formula  symmetry  system  measured  method  remark  result
Cd₂Zn₅S₇  R3m, #160  -  -  Stillinger-Weber (force field)  -  volume per atom 21.1 Å^3/atom
CaNi₂RhB  P4/mmm, #123  -  -  DFT (r2SCAN)  -  size of the Ni NMR quadrupolar coupling CQ 8.11 MHz; frequency of the uppermost Ni NQR line 4.26 MHz; electric field gradient (EFG) Vzz at rhodium nuclei -5.56 ×10²¹ V/m²; electric field gradient asymmetry η at the rhodium nucleus 0.00; electric field gradient (EFG) Vzz at boron nuclei -0.14 ×10²¹ V/m²; electric field gradient asymmetry η at the boron nucleus 0.00
C₁₅H₁₀N₂OS  P1̄, #2  -  -  r²SCAN+rVV10  -  DOS effective mass md* of the conduction band 15 m_e; effective DOS Nc (T = 300 K) 1.5e+21 per cm³; CB1–CB2 separation 0.00 eV; hole eff. mass 4.2 m_e; density of states effective mass of holes 8.4 m_e; valence band effective density of states Nv at room temperature 6.1e+20 per cm³
MnTi₂O₅  C2/c, #15  -  -  r²SCAN+U  -  ratio of bulk to shear moduli (K/G) 2.29; vl 7.98 km/s; shear sound velocity 4.20 km/s; vm 4.69 km/s; characteristic Debye temperature Θ 627 K; minimum lattice thermal conductivity κ_min 1.8 W m⁻¹ K⁻¹
Na₅BiO₅  C2/m, #12  -  -  DFT (r2SCAN)  -  6s orbital population per Bi atom (occupied states) 1.0; centroid of the occupied Bi 6s PDOS (E_VBM = 0) -8.04 eV; 6p orbital population per Bi atom (occupied states) 1.2; centroid of the occupied Bi 6p PDOS (E_VBM = 0) -3.08 eV; 2p orbital population per O atom (occupied states) 5.2; centroid of the occupied O 2p PDOS (E_VBM = 0) -1.07 eV
Sc2AgS  Cmcm  -  -  DFT (r2SCAN)  -  unscreened Drude plasma energy 3.51 eV; minimum unscreened plasma energy over polarizations 1.89 eV; first (lowest) plasmon energy 11.65 eV; plasmonic figure of merit −ε′/ε″ at 633 nm 0.78; solar energy absorption of an opaque layer 43 %; luminous transmittance T_lum for a 10 nm thin film 48 %
LaAuSnTe₃  P2₁/m, #11  -  -  r²SCAN+rVV10  -  stiffness coefficient c11 51.8 GPa; stiffness coefficient c12 28.6 GPa; stiffness coefficient c13 35.6 GPa; stiffness coefficient c22 82.6 GPa; stiffness coefficient c23 28.8 GPa; stiffness coefficient c33 56.3 GPa
DyPt₂Ge₂  P4/nmm, #129  (001)-oriented surface, Dy termination above Pt  -  DFT (r2SCAN)  -  WF 3.07 eV
SnICl  Pnma, #62  -  -  r²SCAN+rVV10  -  5s orbital population per Sn atom (occupied states) 1.9; centroid of the occupied Sn 5s PDOS (E_VBM = 0) -4.94 eV; 5p orbital population per Sn atom (occupied states) 1.5; 5p orbital population per I atom (occupied states) 5.2; centroid of the occupied I 5p PDOS (E_VBM = 0) -1.48 eV; 3p orbital population per Cl atom (occupied states) 5.4
TaNiTe₅  Cmcm, #63  -  -  r²SCAN+SOC  The undoped crystal's own electrons and holes change the coefficient by 10 μV/K or more up to 10²¹ per cm³ at 300 K, up to 10²¹ at 600 K and up to 10²¹ at 900 K, and the second set's often at heavier doping and lower temperature too. Those values, of which some even have their sign reversed, hang on the overlap, and on giving electrons and holes the same relaxation time. r2SCAN can close a real gap. HSE06 gives these bands no gap  undoped c-axis Seebeck coefficient at room temperature -9 μV/K; undoped c-axis Seebeck coefficient at 600 K -19 μV/K; undoped c-axis Seebeck coefficient at 900 K -34 μV/K
C₁₄H₁₀Al₂Cl₄O₄  P1̄, #2  -  volume = 13.42 Å³/atom (100 K, diffraction)  DFT-LDA  -  volume per atom 12.1 Å^3/atom
silver tellurate (Ag₂TeO₄)  C2/m, #12  at 600 K  -  DFT (r2SCAN)  -  lattice thermal conductivity κL in the a direction 1.7 W m⁻¹ K⁻¹; b-axis lattice thermal conductivity 3.6 W m⁻¹ K⁻¹; c-axis phonon thermal conductivity kph 1.2 W m⁻¹ K⁻¹
Y3AuNiCuAl3  P-6  -  -  MS2  -  average DOS within approximately ±0.2 eV of the Fermi level 0.704 states/eV per atom
CaMgZn₂Al  I4̄m2, #119  -  -  DFT (r2SCAN)  -  3d orbital population per Zn atom (occupied states) 10; barycentre of the filled part of the Zn 3d band referenced to the Fermi energy -7.41 eV; 3p orbital population per Al atom (occupied states) 3.5; barycentre of the filled part of the Al 3p band referenced to the Fermi energy -2.33 eV
MnZrV2O6  P1  -  -  r²SCAN+U  -  shear modulus 72.2 GPa; E-modulus 192 GPa; Poisson's ratio ν 0.33; D_calc 5.16 g/cm^3; bulk modulus −V(∂P/∂V) 183 GPa; universal anisotropic index 0.08
beta-magnesium molybdate  C2/m, #12  -2.25% biaxial strain in the (001) plane  unstrained MgMoO4 (C2/m): band gap = 4.97 eV (single crystal, optical absorption edge)  hybrid DFT (HSE06)  -  theoretical minimum direct energy gap 5.306 eV; strain-induced change in total energy 8.568 meV/atom; mean in-plane stress σ∥ (positive = tensile) -4.380 GPa
ordered Sn₀.₅Ge₀.₂₅Si₀.₂₅  Cm, #8  neutral O interstitial (Oᵢ), 24-atom cell  -  hybrid DFT (HSE06)  doubtful: the average over energy may be far from the value at the Fermi level itself, and can even change the other way  average DOS within approximately ±0.4 eV of the Fermi level 0.013 states/eV per atom
FeTi(PO₄)₂  P2₁/m, #11  -  -  r²SCAN+U  -  band gap pressure coefficient -12.3 meV/GPa; theoretical dE_g/d ln V 0.67 eV; theoretical aV (lowest direct gap) 0.87 eV; volume dependence of the magnetic moment, ∂ln m/∂ln V 0.01; bulk modulus −V(∂P/∂V) 54.8 GPa
Na₂B₂₉  Imm2, #44  -  -  DFT (r2SCAN)  -  shear modulus 135 GPa; E-modulus 321 GPa; Poisson's ratio ν 0.19; D_calc 2.40 g/cm^3; bulk modulus −V(∂P/∂V) 170 GPa; universal anisotropic index 0.56
scandium phosphate (ScPO₄)  P2₁/c, #14  -  -  DFT (PBEsol)  -  frequency of the lowest Γ-point optical mode (negative values denote imaginary frequencies) -49.64 cm-1; relative permittivity εr (electronic contribution, averaged over directions) 4.645; mean long-wavelength refractive index 2.155
NbSn₂SSe₅  P3m1, #156  -  -  HSE06+D3(BJ)  -  average DOS within approximately ±0.2 eV of the Fermi level 0.199 states/eV per atom
Na2TaNbO6  Imm2  -  -  AM05  doubtful  reciprocal of the direction-averaged inverse hole effective mass 1.641 m_e
NbCrSi  P6̄2m, #189  -  -  DFT (r2SCAN)  metallic, and in good metals electrons carry most of the heat  ratio of bulk to shear moduli (K/G) 1.54; vl 7.06 km/s; shear sound velocity 4.16 km/s; vm 4.61 km/s; characteristic Debye temperature Θ 561 K; minimum lattice thermal conductivity κ_min 1.4 W m⁻¹ K⁻¹
Tl₃BeCl₅  I4/mcm, #140  -  -  r²SCAN+rVV10  -  mean net atomic charge of Tl from Bader analysis 0.76 e; mean net atomic charge of Be from Bader analysis 1.72 e; mean net atomic charge of Cl from Bader analysis -0.80 e
Sr₂MnAsO₆  I4/m, #87  H dopant on an O site (HO) (site 1 of 2), 1 in 24  -  DFT (r2SCAN)  doubtful: the cell isn't fully relaxed  net μ_spin per cell 17 μB; highest spin moment of any atom 3.687 μB
V4(P4O13)(PO4)(P2O7)  P-1  -  -  r²SCAN+U  -  ratio of bulk to shear moduli (K/G) 1.94; vl 7.27 km/s; shear sound velocity 4.02 km/s; vm 4.48 km/s; characteristic Debye temperature Θ 574 K; minimum lattice thermal conductivity κ_min 1.6 W m⁻¹ K⁻¹
C9H8BrNS  P-1  -  -  rVV10  -  E_form -0.02 eV atom⁻¹
MgAlB4  P6/mmm  1 + 1 superlattice  -  DFT-LDA  -  c-axis resistivity–mean free path product 16.30 10⁻¹⁶ Ω m²
Na₂CoTe₂F  P3̄m1, #164  -  -  DFT (r2SCAN)  -  electric field gradient (EFG) Vzz at cobalt nuclei 3.50 ×10²¹ V/m²; electric field gradient asymmetry η at the cobalt nucleus 0.00; size of the Co NMR quadrupolar coupling CQ 35.6 MHz; frequency of the uppermost Co NQR line 7.63 MHz; electric field gradient (EFG) Vzz at fluorine nuclei -2.03 ×10²¹ V/m²; electric field gradient asymmetry η at the fluorine nucleus 0.00
Sr₂MgPt  Cmcm, #63  -  -  DFT (r2SCAN)  -  reflectivity at 450 nm 46 %; reflectivity at 550 nm 51 %; reflectivity at 633 nm 61 %; reflectivity at 650 nm 61 %
CsAg5Te3  P42/mnm  interstitial H  -  hybrid DFT (HSE06)  -  trap level Et − Ev (0/1+) 0.51 eV; trap depth Ec − Et (0/1+) 0.01 eV
bixbyite yttrium oxide  Ia3̄, #206  Pd hopping between interstitial positions, charge state 0  -  hybrid DFT (HSE06)  -  migration barrier for 3D percolation 0.43 eV